DFT results

[OFR2] YFeSi (space group P4/nmm): formation energy per atom = -0.63 eV/atom
[WC] Cs2InBr5 (space group I4mm) (remark: doubtful: it includes the strain energy of another functional's geometry): formation energy per atom = -1.49 eV/atom
[PET-OMat-S (machine-learned potential)] ordered Hg0.2Zn0.8S0.6Se0.4 (space group Imm2): formation energy per atom = -0.63 eV/atom
[LAK] LaNiO3 (space group Imma) (remark: doubtful: it includes the strain energy of another functional's geometry): formation energy per atom = -2.57 eV/atom
[r2SCAN] V2Se3 (space group C2/c): formation energy per atom = -0.97 eV/atom
[PBE+D3] rocksalt CsH (space group Fm-3m): formation energy per atom = -0.22 eV/atom [lab value: formation enthalpy = -54.19 kJ/mol (powder, 298.15 K, National Bureau of Standards evaluation of thermochemical measurements)]
[PBEsol+D3] ordered Cs0.5K0.5TlSe2 (space group I4) (remark: doubtful: it includes the strain energy of another functional's geometry): formation energy per atom = -0.79 eV/atom
[r2SCAN] YbOsSi (space group P4/nmm): formation energy per atom = -0.62 eV/atom